With r2SCAN, we obtain for Pd$_7$Au$_2$ (P-31m, #162) an average volume per atom of 15.5 A^3/atom.

With HSE06, we obtain for SrTa$_4$S$_8$ (C2/m, #12) a highest Ta on-site moment magnitude within atom-centered spheres of 0.28 Bohr magnetons.

With r2SCAN, we obtain for La$_4$Ga$_2$C (I4/mmm, #139) a lanthanum 5d occupation number per atom of 2.0, a lanthanum 4f occupation number per atom of 0.2, a mean energy of the filled lanthanum 4f states measured from the Fermi level of -1.11 eV, a gallium 4s occupation number per atom of 1.3, a mean energy of the filled gallium 4s states measured from the Fermi level of -5.62 eV and a gallium 4p occupation number per atom of 2.2.

With r2SCAN, we obtain for Ca$_2$Zn$_5$Ga (Cmcm, #63) a shear modulus of elasticity of 30.2 GPa, a Young's modulus of 77.3 GPa, a ν of 0.28, a density of 5.09 g/cm^3, a bulk modulus (K) of 58.6 GPa and an A^U of 0.39.

Calculations on RuNiSi$_2$ (P4mm, #99) with PET-OMat-S (machine-learned potential) yield a min. optical phonon freq. at Γ (imag. as negative) of 152.9 cm-1.

Calculations on Ba$_3$BiO$_3$Cl$_3$ (Pnma, #62) (temperature: 300 K) with r²SCAN+rVV10 yield a lattice thermal conductivity (k$_L$) of 0.96 W/m-K, a lattice contribution to thermal conductivity in the isotopically pure limit of 0.97 W/m-K, a κ$_{lat}$ (grain size 100 nm) of 0.78 W/m-K, a lattice thermal diffusivity (D$_{lat}$) of 0.64 mm²/s, an isochoric volumetric heat capacity of 1.50 MJ/(m³ K) and a mode-heat-capacity-weighted average anharmonic linewidth as a percentage of frequency of 3.5.

Calculations on LaPd$_6$In$_6$ (Immm, #71) with r2SCAN yield an indium 5s occupation number per atom of 1.1, a mean energy of the filled indium 5s states measured from the Fermi level of -5.67 eV, an indium 5p occupation number per atom of 1.9 and a mean energy of the filled indium 5p states measured from the Fermi level of -3.25 eV.

Calculations on Ti$_4$Ta$_2$Nb$_2$Mo (P-1, #2) with r2SCAN yield an ε$_2$^inter(0.5 eV) of 124, an ε$_2$^inter(0.75 eV) of 75, an ε$_2$^inter(1 eV) of 53, an ε$_2$^inter(1.25 eV) of 35, an ε$_2$^inter(1.5 eV) of 25 and an ε$_2$^inter(2 eV) of 16.

With r²SCAN with HSE06 band edges, we obtain for the $\mathrm{Al_{Ga}}$ defect in RuGa$_3$ (P4$_2$/mnm, #136) (Wyckoff 8j, (x, y, z) = (0.35, 0.35, 0.27), defect E$_f$ minimized over growth conditions) a defect formation energy E^f for a mid-gap Fermi level of 0.16 eV.

With r2SCAN, we obtain for In2ZrF6 (P-3m1) an E$_{hull}$ of 31 meV atom⁻¹, a cohesive energy (E$_{coh}$) of 4.80 eV/atom and a density of 3.78 g/cm^3.

Calculations on Na$_2$LaYF$_8$ (I-4m2, #119) with r2SCAN yield an E$_{hull}$ of 26 meV atom⁻¹, a cohesive energy (E$_{coh}$) of 5.41 eV/atom and a density of 4.20 g/cm^3.

Calculations on (TiO$_2$)$_{0.788}$(ZnO)$_{0.176}$(Ta$_2$O$_5$)$_{0.036}$ glass with r²SCAN+rVV10 (remark: a learned potential made the glass) yield an isochoric specific heat capacity from harmonic phonons at 500 K of 0.703 J/g·K and an isochoric specific heat capacity from harmonic phonons at 600 K of 0.729 J/g·K.

Calculations on the $\mathrm{N_{Al}}$ defect in ordered Ga$_{0.25}$Al$_{0.75}$N (Cm, #8) (crystallographic site 2a located at 0.5, 0, 0.5) with r²SCAN with HSE06 band edges (remark: further charges may be stable) yield an unpaired electron number in the q = +2 state of 0.00, an unpaired electron number in the q = +1 state of 1, an unpaired electron number in the q = 0 state of 0.00, an unpaired electron number in the q = -1 state of 1, an unpaired electron number in the q = -2 state of 0.00 and an unpaired electron number in the q = -3 state of 1.

With DFT (r²SCAN), we obtain for ZnFeRhO$_4$ (Imma, #74) (start: r²SCAN) a starting DFT (r2SCAN) gap for G0W0 of 0.63 eV.

With LDA, we obtain for the (110) facet of CrRuIrGa (F-43m, #216) (4.2 Å thick layer) (remark: not the ground state) a total magnetic moment per atom of 0.00 μB/atom.

With r²SCAN+rVV10, we obtain for the Al$_3$Sc(111)/Si-ended W$_5$Si$_3$(110) interface an ideal work of separation (W$_{sep}$) of 2.39 J m-2, a W$_{adh}$ (upper limit 2 × metal surface energy) of 2.39 J m-2, a wetting angle θ of 54 ° and a separation between the metal and substrate slabs of 1.88 Å.

With r2SCAN, we obtain for Ca$_2$Cu$_2$Al (Immm, #71) an elastic tensor component C$_{44}$ of 29.2 GPa, an elastic tensor component C$_{55}$ of 21.3 GPa and an elastic tensor component C$_{66}$ of 50.4 GPa.

With PBEsol ΔSCF, scaled to measurement, we obtain for Rb4BaCaH8 (Pmna) (remark: in a strongly distorted host) an estimated energy of the first Ce³⁺ 4f–5d absorption band of 1.66 eV.

With r2SCAN, we obtain for Au$_4$Zn$_3$ (Im-3m, #229) a Drude plasma frequency of 8.04 eV, an RMS Fermi velocity of 11.8 ×10⁵ m/s and a product of resistivity and mean free path of 9.55 ×10⁻¹⁶ Ω m².

Calculations on NbMoZn$_4$ (F-43m, #216) with r2SCAN yield an average volume per atom of 14.2 A^3/atom.

Calculations on MoPd$_{12}$Al$_3$ (P4/mmm, #123) with r2SCAN yield an EFG V$_{zz}$ (Mo) of 1.30 ×10²¹ V/m², a η of the EFG at Mo of 0.00, a Mo quadrupolar coupling constant C$_Q$ (absolute value) of 0.692 MHz and a highest ν$_{NQR}$(Mo) of 0.207 MHz.

Calculations on hole carriers in half-Heusler ScAuSn (F-43m, #216) with r²SCAN + spin-orbit coupling (remark: The undoped crystal's own electrons and holes change the coefficient by 10 μV/K or more up to 10¹⁹ per cm³ at 300 K, up to 10²⁰ at 600 K and up to 10²⁰ at 900 K, and the second set's often at heavier doping and lower temperature too. Those values, of which some even have their sign reversed, hang on the gap, and on giving electrons and holes the same relaxation time. r2SCAN usually makes a gap too narrow. HSE06 gives these bands a gap of 0.17 eV) yield a peak thermoelectric power factor per relaxation time at 900 K for a thermopower magnitude of 100 μV/K or more of 32 ×10¹⁰ W/(m K² s).

Calculations on CaZr$_2$F$_{10}$ (C2/c, #15) with r2SCAN yield an electron effective mass m$_n$* (density of states) of 5.4 m₀, an effective density of states in the conduction band at room temperature of 3.2e+20 cm^-3, a CB1–CB2 separation of 0.02 eV, a m$_h$ of 25 m₀, a hole DOS effective mass of 24 m₀ and an effective density of states in the valence band at room temperature of 2.9e+21 cm^-3.

Calculations on LiBiMnF$_6$ (P-31c, #163) with r²SCAN+U shifted to the HSE06 gap yield a real part of the refractive index at 589 nm with the electric field perpendicular to c of 1.65 and a n$_c$(589 nm) of 1.66.

With r²SCAN+rVV10, we obtain for AgAu$_2$NbTe$_4$ (P-42m, #111) a K$_0$ of 30 GPa.

Calculations on CsGa(SeO$_3$)$_2$ (C2/m, #12) with r²SCAN shifted to the HSE06 gap yield a refractive index n (λ → ∞) of 1.77, an ε$_∞$ of 3.15, an index of refraction at 589 nm of 1.80, a zero-frequency electronic birefringence Δn(0) of 0.099, a Δn at 589 nm of 0.107 and an Abbe number of 42.

Calculations on Mg$_3$Ni$_8$In (R3m, #160) with r2SCAN yield a density of states at the Fermi level of 0.87 per eV per atom.

Calculations on CaSc2S4 (Pnma) with Boltzmann equation in r²SCAN+rVV10 yield a proportion of κ$_L$ due to wave-like phonon tunnelling at room temperature (Boltzmann equation, r2SCAN) of 10.91 %, a highest-to-lowest directional ratio of lattice thermal conductivity κ$_l$ at room temperature obtained by solving the BTE with r2SCAN force constants of 2.74, a worst-direction phonon thermal conductivity k$_{ph}$ at room temperature (Boltzmann transport, r2SCAN) of 2.25 W/m-K, a mean fractional phonon linewidth at room temperature from r²SCAN Boltzmann transport calculations of 1.45 % and a r²SCAN+rVV10 κ$_l$,avg at room temperature of 3.84 W/m-K.

With r2SCAN, we obtain for anhydrite (anhydrous calcium sulfate) (Cmcm, #63) (temperature: 300 K) a cubic anharmonicity of the forces at classical thermal amplitudes as a percentage of the harmonic term of 13.

Calculations on Rb$_2$LiAs (Cmcm, #63) with r²SCAN+rVV10 yield an average electron effective mass of 0.20 m₀.

Calculations on rhombohedral Ag6PtCl12 (R-3) with r²SCAN+rVV10 yield an EFG V$_{zz}$ (Ag) of 4.13 ×10²¹ V/m² and a η of the EFG at Ag of 0.77.

With Eliashberg theory (on r²SCAN's linear response, with PBEsol's spin-orbit correction), we obtain for HfZr2C3 (P-3m1) a r2SCAN electronic specific heat coefficient γ, including any spin-orbit correction of 1.78 mJ/(mol K²), an anisotropic Eliashberg T$_c$ (r2SCAN, with any spin-orbit correction) of 0.0 K, a λ of 0.18, an isotropic Eliashberg T$_c$ of 0.0 K, a λ × mean-squared phonon energy from r2SCAN (SOC correction included, if any) of 453 meV² and a logarithmic average phonon frequency ω$_{log}$ in r2SCAN, including any spin-orbit correction of 40.7 meV.